monoclinic Mg2B2O5 by hybrid DFT (HSE06) -> electronic permittivity 2.64, refractive index 1.63, birefringence 0.065, reflectance below the gap 0.057, electronic polarisability 7.21 Å³ per formula unit [measured: refractive index 1.639 (suanite, at 589 nm, biaxial crystal)]
La-Sc-Au-Al compound LaScAu4Al2 (R-3m, rhombohedral) by DFT (r2SCAN) -> electrons per atom (filled shells, La 5d) 2.2, band centre from the Fermi level (filled shells, La 5d) -2.38 eV, electrons per atom (filled shells, La 4f) 0.2, band centre from the Fermi level (filled shells, La 4f) -2.27 eV, electrons per atom (filled shells, Sc 3d) 1.9, band centre from the Fermi level (filled shells, Sc 3d) -2.88 eV
Bi3Se4 (0001)/cubic CdS (111)A stack by r²SCAN+rVV10 (remark: this method failed a lab check: work of separation) -> work of separation 0.61 J/m²
HfZrO4 (hafnium zirconium oxide) (Pc, monoclinic), tantalum substitutional on hafnium paired with an yttrium substitutional on hafnium, an ordered alloy by hybrid DFT (HSE06) (remark: some electrons of Ta_Hf–Y_Hf(-5) may be the host's own; Ta_Hf–Y_Hf(-5) may not be converged; some electrons of Ta_Hf(-4) may be the host's own) -> binding energy (positive if they attract) (Ta_Hf(-4) + Y_Hf(-1) → Ta_Hf–Y_Hf(-5)) -0.37 eV
ZrTi4Mn5 (P4/mmm) by DFT (r2SCAN) -> computed band gap 0.00 eV
MnTi4Se8 (manganese titanium selenide) (C2/m, monoclinic) by DFT (r2SCAN) -> elastic constant (C44) 46.1 GPa, elastic constant (C55) 25.1 GPa, elastic constant (C66) 26.6 GPa, elastic constant (C15) -0.5 GPa, elastic constant (C25) -5.6 GPa, elastic constant (C35) 3.3 GPa
chalcopyrite CuInS2 (I-42d) by GW (G0W0 from r²SCAN) -> quasiparticle weight at valence top 0.65, quasiparticle weight at conduction bottom 0.72
HfO2-ZrO2-Al2O3 glass (35.3 mol% ZrO2 and 7 mol% Al2O3, balance HfO2) by r²SCAN+rVV10 (remark: a learned potential made the glass) -> harmonic heat capacity (500 K) 0.404 J/(g K), harmonic heat capacity (600 K) 0.418 J/(g K)
MoSTe on WSe2 by r²SCAN+rVV10 with HSE06 band edges (remark: this method failed a lab check: barrier for holes) -> hole barrier from the lower sheet into the upper -0.438 eV
FeO(SO4) (C2/c) by hybrid DFT (HSE06) -> computed band gap 1.82 eV
Ti2IrSi3 (titanium iridium silicide) (P4/mmm, tetragonal) by DFT (PBEsol) -> Drude plasma energy (mean over directions) 4.224 eV, Drude plasma energy (in the basal plane) 4.394 eV, Drude plasma energy (along c) 3.861 eV, resistivity times mean free path, ρλ (mean over directions) 12.94 10⁻¹⁶ Ω m², resistivity times mean free path, ρλ (in the basal plane) 11.62 10⁻¹⁶ Ω m², resistivity times mean free path, ρλ (along c) 16.76 10⁻¹⁶ Ω m²
LaAg5Ba2Se5S (Cm, monoclinic), -0.5% biaxial strain in the (010) plane by DFT (PBEsol) (remark: doubtful) -> mean electronic relative permittivity 8.562, long-wavelength refractive index (mean over directions) 2.926
Na2CuCl4 (sodium copper chloride) (C2/m, monoclinic) by DFT (r2SCAN) -> energy above hull 17 meV/atom, cohesive energy 3.11 eV/atom, density 2.51 g/cm³
TiNbP2 (titanium niobium phosphide) (P-3m1, trigonal) by DFT (r2SCAN) -> wavelength (dip in reflectance) 470 nm, reflectance (dip in reflectance) 46 %
Nb6Ga2C (niobium gallium carbide) (I4/mmm, tetragonal) by DFT (r2SCAN) -> formation energy -0.29 eV per atom
MoO3-II (P21/m, monoclinic), at 300 K by r²SCAN+rVV10 -> lattice thermal conductivity (a) 10 W/(m K), lattice thermal conductivity (b) 14 W/(m K), lattice thermal conductivity (c) 3.1 W/(m K)
SrRh6Ge4 (P-6m2) by DFT (r2SCAN) -> computed band gap 0.00 eV
Ti-Fe compound Ti2Fe7 (Fmmm, orthorhombic) by DFT (LDA) -> density of states within about 0.2 eV of the Fermi level 1.212 states/eV per atom, spin polarisation near the Fermi level -1.67 %, largest spin moment on one atom 1.720 μB
Tl2ErF5 (thallium erbium fluoride) (Immm, orthorhombic) by hybrid DFT (HSE06) (remark: 4f levels left out) -> computed least direct gap 5.29 eV, computed band gap with spin-orbit coupling 4.75 eV, computed least direct gap with spin-orbit coupling 5.10 eV
C14H12Cl3N5Os (C2/c, monoclinic) by r²SCAN+rVV10 -> mean Bader charge (Os) 1.86 e, mean Bader charge (C) 0.13 e, mean Bader charge (N) -0.76 e, mean Bader charge (H) 0.16 e, mean Bader charge (Cl) -0.58 e
Sr3Si2P4 (C2/c) by r²SCAN+rVV10 shifted to the HSE06 gap -> refractive index at long wavelengths 2.80, electronic permittivity 7.82, refractive index at 589 nm 3.34, birefringence at long wavelengths 0.167, birefringence at 589 nm 0.345, onset of direct absorption at 1 per μm 2.00 eV
chalcopyrite AgAlS2 (I-42d), -1.2% biaxial strain in the (001) plane by PET-OMAD-S (machine-learned potential) -> volume 20.6 Å³ per atom [measured: unstrained AgAlS2 (I-42d): volume 20.80 Å³/atom (diffraction)]
CaP2N4 (Cc, monoclinic) by DFT (r2SCAN) -> electronic permittivity 4.17, ionic permittivity 7.03, refractive index 2.04, birefringence 0.035, reflectance below the gap 0.117, electronic polarisability 10.0 Å³ per formula unit
BiAuO3 (bismuth gold oxide) (Pnma, orthorhombic) by r²SCAN+rVV10 -> mean Bader basin volume (Bi) 17.6 Å³, mean Bader basin volume (Au) 17.2 Å³, mean Bader basin volume (O) 12.5 Å³